Calculated properties

formula; symmetry; system; method; remark; result
Os3CuAl6; P4/mmm; (001) surface, another cut; r2SCAN meta-GGA; -; surface energy 1.92 J m⁻²
Pd5Al3; #55; (100) slab, top layer Pd, then Al; r2SCAN meta-GGA; -; azimuthally averaged tensile surface stress 1.3 N/m
rock-salt yttrium(III) nitride; -; nitrogen vacancy; r2SCAN with HSE06 band edges; "further charges may be stable; Its formation energy is below zero at every Fermi level, so either the crystal takes up this defect in bulk, or a competing phase that would limit it isn't listed"; number of unpaired electrons (q = +2) 1
La6SbBiAs4; #5; -; r2SCAN meta-GGA; -; electronic DOS in a window of about ±0.4 eV centered on the Fermi energy 0.134 states/eV per atom
C14H14S2; #4; -; r2SCAN+rVV10; -; elastic constant C46 1.9 GPa
cubic trizirconium tetranitride; -; sulfur replacing nitrogen; HSE06 hybrid DFT; -; "ε(+/0) − Ev 1.56 eV; Ec − ε(+/0) 0.00 eV"
YSiBr; #164; -; r2SCAN+rVV10; -; "shortest Si–Si distance 2.33 angstrom; minimum Y–Si interatomic distance 2.93 angstrom; minimum Y–Br interatomic distance 2.94 angstrom"
Ba4CaCu2O6(CO3); #38; -; r2SCAN meta-GGA; -; "refractive index for light polarized along the a axis 1.952; index of refraction for b-polarized light 2.040; index of refraction for c-polarized light 2.064"
GaAlBAs3; #156; -; DFT (PBEsol); doubtful: the gap is so narrow that the bands may be inverted; CBM effective mass 0.09 m_e
AgCuZnSiTe4; I-4; -; r2SCAN+rVV10; -; "G-modulus 22 GPa; E 59 GPa"
a-Te62Se33Ge5; -; -; r2SCAN+rVV10; "a learned potential made the glass; this method failed its lab check; its conductivities tend to be low"; 600 K thermal conductivity by the Allen-Feldman (AF) method 0.136 W/m-K
LiSrBO3; #14; -; r2SCAN meta-GGA; -; "effective hole mass along a direction tilted 7° from the normal to the a–b plane 2.3 m_e; hole effective mass along [010] 3.0 m_e; hole mass 7° off the a-axis 12 m_e"
Sr2MgTeO6; #12; ion: Mn2+; a hybrid's calculation of manganese's light (HSE06 ΔSCF on r2SCAN+U's structure, scaled to measurement); -; Mn²⁺ emission energy 2.09 eV
ScAg8Al4; #139; -; r2SCAN meta-GGA; -; "plasma frequency 4.50 eV; rms band velocity at the Fermi level 6.14 ×10⁵ m/s; product of resistivity and mean free path 15.8 ×10⁻¹⁶ Ω m²; lowest Drude plasma frequency 4.44 eV; maximum plasma energy ħω_p 4.61 eV; figure of merit ρλ along the optimal transport axis 14.9 ×10⁻¹⁶ Ω m²"
Na3V(BO3)(PO4); #11; -; r2SCAN+U; -; average vanadium spin moment with its induced spin polarisation included 2 μB
Ba2Au2In3; #12; -; r2SCAN meta-GGA; -; "reflectivity for light of wavelength 450 nm 51 %; reflectivity for light of wavelength 550 nm 60 %; reflectivity for light of wavelength 633 nm 63 %; reflectivity for light of wavelength 650 nm 63 %"
RuPt3; P4/mmm; -; r2SCAN meta-GGA; -; formation energy -0.02 eV/atom
NbV2C; #63; -; r2SCAN meta-GGA; -; "G-modulus 154 GPa; E 384 GPa"
La6SnBi; #123; -; r2SCAN meta-GGA; -; "abs. cross section per particle volume (small sphere in water, 400–700 nm) 20 μm²/μm³; abs. cross section per particle volume (small sphere in water, 700–1350 nm) 5.1 μm²/μm³"
VMn3Te8; -; two-dimensional structure; GAM; -; vacuum work function 4.73 eV
TiCdAl2As4; I-4; (103) surface; r2SCAN meta-GGA; may be polar; surface energy 0.90 J m⁻²
BaCuSn2; R-3m; -; GAM; without LO-TO splitting; ω_max(Γ) 149 cm-1
Hf2ZrSe6; #148; -; MS-B86bl; -; calculated minimum direct band gap 1.265 eV
α′-Ag3In; Pm-3m; +0.5% uniaxial strain along [111]; AM05; -; "electronic DOS in a window of about ±0.2 eV centered on the Fermi energy 0.295 states/eV per atom; Fermi velocity averaged over the Fermi surface 12.22 10⁵ m/s"
a-Si0.9Ta0.1O1.02N0.68; -; -; r2SCAN meta-GGA; a learned potential made the glass; per-atom formation energy -2.039 eV/atom
Ca2PdGe3; Fmmm; -; r2SCAN meta-GGA; -; "dip position in the reflection spectrum 430 nm; reflectance at the local minimum of the reflection spectrum 42 %"
Hg2SiO4; Fddd; -; r2SCAN+rVV10; -; "Si-site Vzz 0.52 ×10²¹ V/m²; O-site Vzz 9.22 ×10²¹ V/m²; asymmetry parameter η of the O EFG tensor 0.60; absolute value of the nuclear quadrupole coupling constant of oxygen 5.71 MHz; maximum oxygen nuclear quadrupole resonance (NQR) frequency 1.61 MHz"
CoAl5; #164; -; DFT-LDA; -; net magnetization 0.08 μ_B/atom
YNiCuSn; #216; -; r2SCAN meta-GGA; -; "average Bader charge of Y 1.55 e; average Bader charge of Ni -0.73 e; average Bader charge of Cu -0.44 e; average Bader charge of Sn -0.37 e"
Nb5Pt; #65; -; PET-OMat-S (machine-learned potential); -; atomic volume 17.8 Å³ per atom
a-Se51Te20As15Ge14; -; -; r2SCAN with HSE06's shift; a learned potential made the glass; refractive index (1550 nm) 2.926
PtSnSe; P213; -; r2SCAN meta-GGA; -; "first-order pressure coefficient of the electronic gap 10.2 meV/GPa; calculated band-gap deformation potential dE_g/d ln V -1.19 eV; calculated slope of the minimum direct gap vs. ln(V/V0) -1.39 eV; incompressibility K 116 GPa"